* Ba2HgO2Cl2 [C2/m]: evGW@r2SCAN calculated band gap 6.27 eV
* NdNi4Ag [F-43m]: DFT (PBEsol) lowest Γ-point phonon frequency excluding acoustic modes (imaginary reported as negative) 120.5 1/cm
* monolayer SnSe2 on Ca2N: r2SCAN+rVV10 (remark: the sheet didn't stay whole) ideal work of separation (unrelaxed) 2.37 J/m², vertical distance between the monolayer and the surface 2.42 angstrom, WF of the contact 3.61 eV, change in vacuum level upon adsorption of the 2D material 1.40 eV
* tetragonal scheelite bismuth vanadate, niobium substitutional on bismuth, 1 out of 4: r2SCAN+rVV10 energy of substitution -2.38 eV
* tetragonal HfO2(100)/FeGa3(101): r2SCAN+rVV10 shortest nearest-neighbour distance across the interface 1.84 angstrom, interface dipole Δ -1.73 eV
* Li6CoOF6 [C2/m]: r2SCAN+U electric field gradient V_zz at Co -8.42 ×10²¹ V/m², electric field gradient asymmetry η at the cobalt nucleus 0.74, magnitude of the Co quadrupole coupling constant 85.5 MHz, highest nuclear quadrupole resonance frequency of cobalt 17.3 MHz, electric field gradient V_zz at O -5.98 ×10²¹ V/m², electric field gradient asymmetry η at the oxygen nucleus 0.02
* Mg30ZnFeO32 [P4/mmm]: r2SCAN+U m(Fe) 3.46 Bohr magnetons
* HfZrPd [P4/nmm]: DFT (r2SCAN) K_0 137 GPa
* NaLiBeGeSe4 [I-4], +1% uniaxial strain along [001]: revTPSS hole effective mass (harmonic mean over directions) 0.655 mₑ, strain energy per atom 0.051 meV/atom, applied uniaxial stress (σ > 0 for tension) 0.124 GPa
* SrNp2F11 [Ibam]: DFT (r2SCAN) DOS(E_F) (with SOC) 0.73 per eV per atom
* Mg4Rh2Cu [R-3m]: DFT (r2SCAN) interband part of Im ε(ω) at a photon energy of 0.5 eV 59, interband part of Im ε(ω) at a photon energy of 0.75 eV 64, interband part of Im ε(ω) at a photon energy of 1 eV 31, interband part of Im ε(ω) at a photon energy of 1.25 eV 28, interband part of Im ε(ω) at a photon energy of 1.5 eV 23, interband part of Im ε(ω) at a photon energy of 2 eV 15
* Sc15MoC8 [P3m1]: DFT (r2SCAN) ΔE_f -0.52 eV atom⁻¹
* GaAlSeS [P3m1], neutral sulfur self-interstitial, 36-atom simulation cell: DD-r2SCANH+SOC calculated width of the largest electronic gap close to E_F 2.197 eV, calculated E_LUMO − E_HOMO 2.197 eV
* Sr2ScGaS5 [Cmc21], gallium vacancy defect: r2SCAN with HSE06 band edges (2−/3−) thermodynamic transition level above the valence band edge 1.94 eV, (2−/3−) thermodynamic transition level below the conduction band edge 0.99 eV
* PbSnV2O8 [C2/m]: DFT (r2SCAN) hole band mass in a direction inclined at 2° to [001] 0.66 mₑ, effective hole mass along a direction tilted 2° from the normal to the b–c plane 12 mₑ, effective mass of holes in the b direction 44 mₑ
* BaCdO2 [P4/nmm]: DFT (PBEsol) ΔE_f -1.83 eV atom⁻¹
* DyOF [R-3m]: r2SCAN shifted to the HSE06 gap (remark: 4f levels left out) direct optical absorption onset E_onset at 1 μm⁻¹ 6.68 eV, calculated offset of the absorption onset above the band gap 0.02 eV, direct optical absorption onset E_onset at 10 μm⁻¹ 7.71 eV, linear absorption coefficient (direct transitions, 589 nm) 0.00 per μm, ideal solar conversion efficiency of a 0.5 micron thick PV cell without phonon-assisted absorption 0.0 %
* LaY3In2 [Pmc21]: DFT (r2SCAN) In 5s electron count per atom (filled states) 1.2, centroid of the occupied In 5s PDOS (E_F = 0) -5.55 eV, In 5p electron count per atom (filled states) 2.5, centroid of the occupied In 5p PDOS (E_F = 0) -1.50 eV
* CaHPO4·2H2O [Cc], holes: HSE06+SOC (remark: The holes are so heavy that they may hop rather than move in bands, which the calculation assumes) thermopower S with 1e+18 carriers/cm³ at 300 K 794 μV/K, thermopower S with 1e+19 carriers/cm³ at 300 K 595 μV/K, thermopower S with 1e+20 carriers/cm³ at 300 K 397 μV/K, thermopower S with 1e+21 carriers/cm³ at 300 K 199 μV/K
* CaPdF4 [I4/mcm], electrons: HSE06+SOC (PF/τ)_max (300 K) 15 ×10¹⁰ W/(m K² s), (PF/τ)_max (600 K) 31 ×10¹⁰ W/(m K² s), (PF/τ)_max (900 K) 36 ×10¹⁰ W/(m K² s)
* Ag4SnGe3P4H12I8Br4 [P1]: hybrid DFT (HSE06) energy above the lowest-energy combination of other phases -3 meV/atom
* α-PbO [P4/nmm]: r2SCAN+rVV10 linear pressure coefficient of E_g -177 meV/GPa, calculated bandgap volume deformation potential α_V 4.00 eV, modulus of hydrostatic compression 22.6 GPa [expt.: bulk modulus = 23.1 GPa (powder, high-pressure X-ray diffraction)]
* CoAuSb2 [P-3m1]: DFT (r2SCAN) avg. Bader vol. (Co) 12.6 Å3, avg. Bader vol. (Au) 22.6 Å3, avg. Bader vol. (Sb) 22.2 Å3
* MoCo2Pt [I-4m2]: DFT (r2SCAN) Mo 4d electron count per atom (filled states) 5.4, centroid of the occupied Mo 4d PDOS (E_F = 0) -3.27 eV, Co 3d electron count per atom (filled states) 7.7, centroid of the occupied Co 3d PDOS (E_F = 0) -2.48 eV, Pt 5d electron count per atom (filled states) 8.8, centroid of the occupied Pt 5d PDOS (E_F = 0) -4.62 eV